## AgZn4Al2 (space group R-3m)
DFT-r2SCAN results
atomic volume: 15.9 A^3/atom

## RbHg2UI6 (space group R-3, No. 148)
r²SCAN+U results
atomic volume: 47.7 A^3/atom

## TiIr2Ga (space group P4/mmm, No. 123)
PET-OMat-S (machine-learned potential) results
atomic volume: 14.7 A^3/atom

## ScTiRh (space group P4/nmm)
DFT (LDA) results
atomic volume: 16.7 A^3/atom

## Mn4Rh4CoIr3Si4 (space group P-43m, No. 215)
DFT-PBEsol results
atomic volume: 12.8 A^3/atom

## FeCo (space group Pmma, No. 51)
DFT-PBEsol results
atomic volume: 10.0 A^3/atom
experimental value: FeCo (Pm-3m): volume = 11.66 Å³/atom (diffraction)

## Hf3GeSi5 (space group Cmcm)
DFT-r2SCAN results
atomic volume: 16.4 A^3/atom

## SrMgAl (space group Imm2, No. 44)
DFT-r2SCAN results
atomic volume: 28.7 A^3/atom

## ordered Mg0.5Cd0.5Ag3 (space group Pmm2, No. 25)
DFT-r2SCAN results
atomic volume: 17.7 A^3/atom

## NaCaCdAs (space group F-43m, No. 216)
DFT (LDA) results
atomic volume: 22.2 A^3/atom

## Ga3Ge2 (space group P222_1, No. 17)
DFT-r2SCAN results
atomic volume: 21.4 A^3/atom

## Ca12As5N2 (space group C2/m, No. 12)
r²SCAN+rVV10 results
atomic volume: 27.1 A^3/atom

## ScTaGa (space group P4/nmm, No. 129)
DFT-r2SCAN results
atomic volume: 19.3 A^3/atom

## Ca2Ti2SnO8 (space group C2/m, No. 12)
DFT-HSE06 results
atomic volume: 12.9 A^3/atom

## In2Ga5P7 (space group R3m), +1.5% uniaxial strain along [0001]
PET-OMAD-S (machine-learned potential) results
atomic volume: 21.8 A^3/atom

## Ca2TiNi3As4 (space group P-4m2, No. 115)
DFT-r2SCAN results
atomic volume: 17.1 A^3/atom

## Heusler Co2MnGa (space group Fm-3m, No. 225)
PET-OMat-S (machine-learned potential) results
atomic volume: 11.5 A^3/atom

## LuSc3O6 (space group R3)
DFT-r2SCAN results
atomic volume: 12.1 A^3/atom

## K2Na2MgZn3P4 (space group Fmm2)
DFT-r2SCAN results
atomic volume: 21.6 A^3/atom

## ordered PbCd3S3.5Se0.5 (space group P3m1, No. 156)
DFT-PBEsol results
atomic volume: 27.4 A^3/atom

## ZnGa2GeN4 (space group I-42m, No. 121)
DFT-r2SCAN results
atomic volume: 11.3 A^3/atom

## Cs4Zr3Se14 (space group C2/c, No. 15)
r²SCAN+rVV10 results
atomic volume: 31.9 A^3/atom
experimental value: volume = 31.93 Å³/atom (153 K, diffraction)

## 1T-tantalum disulphide
rev-vdW-DF2 results
atomic volume: 19.2 A^3/atom
experimental value: TaS2 (Fmm2): volume = 35.06 Å³/atom (diffraction)

## La8IrPt2 (space group C2/m, No. 12)
DFT-r2SCAN results
atomic volume: 33.0 A^3/atom

## Nb2MoO8 (space group Cmm2)
SCAN results
atomic volume: 14.2 A^3/atom

## Ni3AuSn2 (space group P6_3/mmc, No. 194), (0001) in-plane biaxial strain of -0.75%
DFT-r2SCAN results
atomic volume: 16.3 A^3/atom

## MgCdPbHgSe4 (space group I-4), at 3 GPa
vdW-DF2 results
atomic volume: 31.7 A^3/atom

## Sr2Ti2O5 (space group C2/m, No. 12)
r²SCAN+U results
atomic volume: 13.6 A^3/atom

## orthorhombic ZnGeN2 (space group Pna21)
DFT-r2SCAN results
atomic volume: 11.3 A^3/atom
experimental value: volume = 11.40 Å³/atom (diffraction)

## ordered InGaSe1.5Te1.5 (space group P2/m, No. 10)
rev-vdW-DF2 results
atomic volume: 26.9 A^3/atom

## HgIn2GeAs4 (space group I-42m, No. 121)
DFT-r2SCAN results
atomic volume: 26.9 A^3/atom

## ordered Cd0.6Mg0.4Te (space group R3m, No. 160)
SevenNet-l3i5 (machine-learned potential) results
atomic volume: 35.7 A^3/atom